MnIrCoAl intermetallic (space group F-43m, cubic), (110) facet, t_film = 6.2 Å / DFT-HSE06 (remark: doubtful) / work function Φ: 4.56 eV
LaYPd3 intermetallic (space group Cmcm, orthorhombic) / DFT-r2SCAN / Pd–Pd nearest-neighbor distance: 2.64 Å / distance between the nearest yttrium and palladium atoms: 2.91 Å / distance between the nearest lanthanum and palladium atoms: 3.13 Å
YHfPt intermetallic (space group Pnma, orthorhombic) / DFT-r2SCAN / formation energy from the elements: -0.97 eV/atom
Na2Zn3Cl8 (space group R-3m) / DFT-r2SCAN / formation energy from the elements: -1.57 eV/atom
NiAs2O6 (space group P-31m, trigonal) / DFT-r2SCAN / site magnetic moment (max.): 1.71 μ_B / magnetization: 0.00 T / E(lowest non-FM order) − E(FM): -11 meV per magnetic atom; vs experiment: ordered moment = 2.11 μB (for Ni, neutron powder diffraction)
Fm-3m Pt(110) on P-3m1 La2O3(01-11) / r2SCAN+rVV10 with HSE06 band edges (remark: this method failed a lab check: a barrier's change between two metals on one substrate) / electron injection barrier: 2.82 eV / hole injection barrier: 2.45 eV
CrMnSi2 (space group P21) / DFT-r2SCAN / magnetic moment: 0.75 Bohr magnetons per atom
LaCuZnP2 (lanthanum copper zinc phosphide) (space group P3m1, trigonal), at T = 600 K / DFT-r2SCAN / frequency at 50% cumulative lattice thermal conductivity: 59 cm^-1 / frequency at 90% cumulative lattice thermal conductivity: 100 cm^-1
CaTiVIr2 intermetallic (space group I-4m2, tetragonal) / DFT-r2SCAN / magnetic moment: 0.00 Bohr magnetons per atom
Ca3B2N4 (space group Pnnm, orthorhombic), oxygen substitutional on nitrogen, Wyckoff position 4g (0.44, 0.73, 0), chemical potential limit giving the lowest defect formation energy / r2SCAN with HSE06 band edges (remark: further charges may be stable) / defect formation energy with E_F halfway between the VBM and CBM: 0.60 eV
CsK2NpO5 (cesium potassium neptunium oxide) (space group Immm, orthorhombic) / DFT-r2SCAN / m_e* (DOS): 36 mₑ / effective density of states in the conduction band at room temperature: 5.4e+21 per cm³ / energy distance from the lowest conduction band to the next: 0.64 eV / hole effective mass m_h*: 4.0 mₑ / DOS effective mass m*_DOS (holes): 5.0 mₑ / valence band effective density of states N_v at room temperature: 2.8e+20 per cm³
RbGaHfSe3 (rubidium gallium hafnium selenide) (space group P2_1/m, monoclinic) / r2SCAN+rVV10 / effective mass of electrons: 0.59 mₑ
C12H8O14Sr2 (space group P-1), electrons / HSE06 + SOC (remark: The electrons are so heavy that they may hop rather than move in bands, which the calculation assumes) / Seebeck coefficient (1e+18 cm⁻³ doping, 300 K): -714 uV/K / Seebeck coefficient (1e+19 cm⁻³ doping, 300 K): -515 uV/K / Seebeck coefficient (1e+20 cm⁻³ doping, 300 K): -316 uV/K / Seebeck coefficient (1e+21 cm⁻³ doping, 300 K): -110 uV/K
Ba6Pd2PtAg intermetallic (space group R3, rhombohedral) / DFT-r2SCAN / D(E_F) with spin-orbit interaction: 0.64 per eV per atom
In3O4I (space group P4/mmm, tetragonal) / MACE-MPA-0 (machine-learned potential) / atomic volume: 16.8 Å3/atom
Ta2Co3Ru intermetallic (space group R-3m, rhombohedral) / PET-OMat-S (machine-learned potential) / atomic volume: 13.4 Å3/atom
Er2Te5O13 (space group P-1, triclinic) / r2SCAN+rVV10 / average net Bader charge per Er atom: 2.28 e / average net Bader charge per Te atom: 2.41 e / average net Bader charge per O atom: -1.28 e
RaBi2O4 (radium bismuth oxide) (space group C2/m, monoclinic) / r2SCAN+rVV10 / distance between the nearest bismuth and oxygen atoms: 2.02 Å / distance between the nearest radium and oxygen atoms: 2.72 Å
Rb2PdH6 (rubidium palladium hydride) (space group Fm-3m, cubic) / HSE06+BSE / energy of the lowest optically active exciton: 3.857 eV / RI at 589 nm (incl. excitons): 1.961
NbSb2(20-1) on top of CaMg2N2(0001) / r2SCAN+rVV10 (remark: this method failed a lab check: work of separation) / ideal work of separation: 0.71 J/m²
Ni2In3 intermetallic (space group P-3m1, trigonal), niobium substitutional on nickel, sublattice concentration 1/12 / DFT-r2SCAN / unit-cell parameter a: 4.433 Å / c lattice constant: 5.334 Å / average nearest-neighbor distance at the 11-coordinate dopant site: 2.821 Å / per-atom volume change ΔV/V_0: 3.175 %
wurtzite BAs (space group P6_3mc, hexagonal), (10-10) biaxial strain, ε = -0.5% / DFT-HSE06 / theoretical energy gap: 1.72 eV; vs experiment: unstrained BAs (cubic (zinc blende), F-43m): band gap = 1.82 eV (single crystal, 300 K, UV-visible absorption)
SrIrPdIn2 intermetallic (space group P4/nmm, tetragonal), 193Ir Mössbauer spectroscopy / DFT-r2SCAN / Ir isomer shift δ (vs. Ir metal): 0.43 mm/s
Ge on (001)-oriented Si0.25Ge0.75 with Pb occupying Ge or Si lattice sites at the interface, 1.59×10¹⁴ cm⁻² / DFT-r2SCAN (remark: the alloy is an ordered stand-in) / energy to transfer the dopant from the Si0.25Ge0.75 interior to the interface: -0.03 eV / ΔE_seg (bulk Ge → interface): -0.01 eV / energy of transfer from bulk Si0.25Ge0.75 to bulk germanium: -0.02 eV / shift of ΔE_v and ΔE_c (Ge − Si0.25Ge0.75): 0.00 eV
Y3Ni4Zn2 intermetallic (space group C2/m, monoclinic) / DFT-r2SCAN / stiffness matrix element C44: 54.1 GPa / stiffness matrix element C55: 24.9 GPa / stiffness matrix element C66: 33.1 GPa / stiffness matrix element C15: -8.1 GPa / stiffness matrix element C25: 8.6 GPa / stiffness matrix element C35: 1.8 GPa
Co3CuBeSi3 (cobalt copper beryllium silicide) (space group R3, rhombohedral), (2-1-13) facet, non-spin-polarized / DFT-r2SCAN / surface energy σ: 2.02 J/m²
BaZn3V2O8(OH)2 (space group R-3m, rhombohedral), nitrogen substitutional on oxygen, Wyckoff 6c, x = 0, y = 0, z = 0.21, in the chemical potential limit that most favors the defect / r2SCAN with HSE06 band edges (remark: By its imaginary polar vibration the perfect crystal would distort at 0 K, and these numbers are for the undistorted form) / defect formation energy with E_F halfway between the VBM and CBM: 2.85 eV
Ti4SiAs3 (space group P-6m2), spin-orbit: if heavy / isotropic Eliashberg theory in r2SCAN / T_c from the isotropic Eliashberg equations using r2SCAN with any SOC correction applied: 0.0 K
BeSiAsP (space group I212121), C on As's site / DD-RSH-CAM / (0/-) acceptor level above the valence band: 0.07 eV / (0/-) acceptor level below the conduction band: 1.53 eV
Sn2TaSe2 (tin tantalum selenide) (space group Fmm2, orthorhombic) / r2SCAN, from the optical spectrum / intraband plasma frequency: 5.10 eV
RbCs5As2 (space group P3m1) / DFT-PBEsol / atomic volume: 45.8 Å3/atom
La4PtAl12 intermetallic (space group Im-3m, cubic) / DFT-r2SCAN / interband contribution to ε_2 at 3 eV: 18 / interband contribution to ε_2 at 5 eV: 7.7